With r2SCAN meta-GGA, we obtain for MgGa₃ [I4/mmm, tetragonal] a 4s orbital population per Ga atom (occupied states) of 1.3, a Ga 4s-band center vs. EF (occupied states) of -5.62 eV, a 4p orbital population per Ga atom (occupied states) of 2.2 and a Ga 4p-band center vs. EF (occupied states) of -3.92 eV.
With r2SCAN meta-GGA, we obtain for V6WMo2 [Fmmm] a L* (CIELAB colour) of 80, a CIE a* of 0.00, a b* value of 3 and a chroma (C*ab) of 3.
Calculations on Mn₃O₄ [I4₁/a, tetragonal] with r2SCAN+U and HSE06 yield a highest LO frequency of the IR-active modes of 695 1/cm.
Calculations on Gd₃TaO₇ [P1̄, triclinic] with r2SCAN meta-GGA yield a magnetic moment per atom of 0.00 μB/atom.
Calculations on Sr2CuAuAs2 [P-6m2] with r2SCAN meta-GGA yield an electronic density of states at the Fermi level N(EF) of 0.019 per eV per atom.
Calculations on K₄Cr₄Te₇Se [P3m1, trigonal] with r2SCAN+rVV10 (remark: the magnetic order is undecided) yield a max. atomic moment of 3.18 Bohr magnetons, a saturation magnetization of 0.00 T and an energetic preference for ferromagnetism over the lowest-lying alternative ordering of 0.0 meV per magnetic atom.
Calculations on TlAgSe [Pnma, orthorhombic] with r2SCAN meta-GGA yield an electric field gradient (EFG) Vzz at thallium nuclei of 3.65 ×10²¹ V/m², an EFG asymmetry parameter η at the Tl site of 0.35, an electric field gradient (EFG) Vzz at silver nuclei of 6.64 ×10²¹ V/m², an EFG asymmetry parameter η at the Ag site of 0.24, an electric field gradient (EFG) Vzz at selenium nuclei of -7.08 ×10²¹ V/m² and an EFG asymmetry parameter η at the Se site of 0.00.
Measurements on unstrained FeCo2Ga (Fm-3m) find a volume of 11.80 Å³/atom (diffraction). With mBEEF, we obtain for FeCo₂Ga [Fm3̄m, cubic] ((001) biaxial strain, ε = +1.6%) an average volume per atom of 11.5 A^3/atom.
With r2SCAN meta-GGA, we obtain for Pb₇SnS₈ [P4/mmm, tetragonal] a formation energy of -0.65 eV per atom.
With PET-OMat-S (machine-learned potential), we obtain for WRuAl2 [Amm2] an average volume per atom of 14.8 A^3/atom.
Calculations on Fe₂IrPt₈ [C2/m, monoclinic] with r2SCAN meta-GGA yield an average volume per atom of 14.8 A^3/atom.
With r2SCAN meta-GGA, we obtain for SrAuZn [C2/m] a reflectance at a wavelength of 450 nm of 63 %, a reflectance at a wavelength of 550 nm of 58 %, a reflectance at a wavelength of 633 nm of 54 % and a reflectance at a wavelength of 650 nm of 54 %.
Calculations on NiCoO₂ [Pnnm, orthorhombic] with r2SCAN+U yield an average volume per atom of 9.5 A^3/atom.
With r2SCAN meta-GGA, we obtain for Mo₃CrGa₂C₂ [P3m1, trigonal] a C11 of 311 GPa, a C12 of 100 GPa, a C13 of 145 GPa, a C33 of 300 GPa, a C44 of 124 GPa and a C14 of 3.1 GPa.
Calculations on Ag on the La site (AgLa) in La₃AgSiSe₇ [P6₃, hexagonal] (at the defect's most favorable μ limit) with r2SCAN with HSE06 band edges yield a midgap formation energy of 0.64 eV.
With r2SCAN meta-GGA, we obtain for Sr₂IrIn₆ [P3̄m1, trigonal] a 5d orbital population per Ir atom (occupied states) of 8.2, an Ir 5d-band center vs. EF (occupied states) of -2.35 eV, a 5s orbital population per In atom (occupied states) of 1.2, an In 5s-band center vs. EF (occupied states) of -5.51 eV, a 5p orbital population per In atom (occupied states) of 2.2 and an In 5p-band center vs. EF (occupied states) of -2.79 eV.